Calculated properties

Within LDA (VWN), FeCoSn in P63/mmc is found to have a magnetic moment of 1.00 μB per atom. Experimentally, it has a saturation moment per atom of 0.8567 μB (polycrystal, 5 K, SQUID magnetometry).